With PBEsol, we obtain for ordered K0.5Na0.5TlCl4 [I-4] (-2% axial strain in the [100] direction) an energy difference ΔE with respect to the unstrained lattice of 0.633 meV atom⁻¹ and a uniaxial stress (tension positive) of -0.326 GPa.
Calculations on IrTi2Ge5 [C222] with r2SCAN yield a cell volume per atom of 15.5 Å^3/atom.
When YbSe (Fm-3m) is measured, the volume is 26.09 Å³/atom (diffraction). Calculations on rock salt ytterbium(II) selenide with r²SCAN+rVV10 yield a cell volume per atom of 24.2 Å^3/atom.
Calculations on GeAsTe2 [Pmmm] with r²SCAN+rVV10 yield a spectral extent of optical hyperbolicity of 0.00 eV and an average interband ε₂ between 800 and 2500 nm of 72.
With r2SCAN, we obtain for sodium tetrahydridogallate (NaGaH4) [Cmcm] a magnetic moment of 0.00 μB per atom.
Calculations on TlPuS2O8 [C2/m] with r2SCAN yield a magnetic polarization J of 0.30 T.
Calculations on interstitial lithium in K8At5Br3 [R-3m] (defect formation energy minimized over growth conditions) with r²SCAN+rVV10 with HSE06 band edges yield an E_form at the VBM (q = +1) of -2.79 eV and an E_form at the VBM (q = 0) of 1.06 eV.
With r2SCAN, we obtain for DyMoB4 [Pbam] a cell volume per atom of 10.5 Å^3/atom.
With r2SCAN, we obtain for Cu3VSe3Te [R3m] a directionally averaged hole effective mass (harmonic mean) of 0.520 m_e.
With r²SCAN+U shifted to the HSE06 gap, we obtain for TaFeCaO5 [C2/c] a long-wavelength refractive index of 2.01, an optical permittivity ε_opt of 4.02, a refractive index at 589 nm of 2.06, a long-wavelength refractive-index anisotropy of 0.049, a birefringence at 589 nm of 0.055 and a νd of 25.
Calculations on BaBiIO6 [P312] with r²SCAN shifted to the HSE06 gap yield a long-wavelength refractive index of 1.94, an optical permittivity ε_opt of 3.77, a refractive index at 589 nm of 1.99, a long-wavelength refractive-index anisotropy of 0.132, a birefringence at 589 nm of 0.148 and a νd of 24.
Calculations on MgCuZn [Imma] with r2SCAN yield a spectral position of the reflectivity minimum of 460 nm and a reflectivity at the dip of 61 %.
With r2SCAN, we obtain for Zn15Mg2Sr2 [R-3m] (remark: metallic, and in good metals electrons carry most of the heat) a ratio of bulk modulus to shear modulus of 1.61, a longitudinal sound velocity of 4.44 km s⁻¹, a shear sound velocity of 2.59 km s⁻¹, an average acoustic velocity of 2.87 km s⁻¹, a Debye temperature of 331 K and a minimum lattice thermal conductivity of 0.80 W/mK.
With RPBE, we obtain for a (110) slab of trititanium pentaoxide (Ti3O5) [C2/m] an E_ads(H) from RPBE of 0.468 eV.
With r2SCAN, we obtain for Na3LiSr2O4 [Cm] an ε(0) of 11.6.
Calculations on Au3Nb2 [I4/mmm] with r2SCAN yield an average Nb Bader charge of 1.09 e and an average Au Bader charge of -0.72 e.
With r²SCAN+rVV10, we obtain for P6/mmm ZrB2(0001) on P-6m2 InSe(0001) a smallest cross-interface atomic separation of 2.57 Å and an interface dipole potential of -0.32 eV.
With r2SCAN, we obtain for Fe3MnGe4 [Cm] a heat of formation of 0.00 eV per atom.
With r²SCAN+rVV10, we obtain for WRbCsS4 [P21/m] an electron effective mass along the b axis of 1.1 m_e, an electron effective mass me* at 12° from the (001) normal of 3.6 m_e and an electron m* at 12° relative to the a axis of 11 m_e.
With r²SCAN+U and HSE06, we obtain for MnSO4 [Pnma] a position of the strongest infrared absorption band of 1099 1/cm, an IR intensity of the most intense mode of 870 km/mol, a combined IR intensity of all vibrational modes of 4065 km/mol and a highest polar longitudinal optical phonon frequency of 1245 1/cm.
Calculations on BaLiBO3 [P21/c] with r2SCAN yield a rigidity modulus of 35 GPa and a Young's modulus of 91 GPa.
Calculations on a substitutional ruthenium impurity at the boron site in h-boron nitride [P63/mmc] with r²SCAN+rVV10 with HSE06 band edges yield a (-2/-1) double acceptor level above the valence band of 5.26 eV and a (-3/-2) triple acceptor level above the valence band of 5.44 eV.
Calculations on PuBeLaN3 [P-1] with r2SCAN yield a magnetic polarization J of 0.53 T.
With HISS, we obtain for a (101) film of RuW4V5 (approx. thickness: 9 Å, orientation: {510} (parent cubic basis), substitution: Nb for outermost V) an electronic DOS in a window of about ±0.2 eV centered on the Fermi energy of 0.491 states/eV per atom.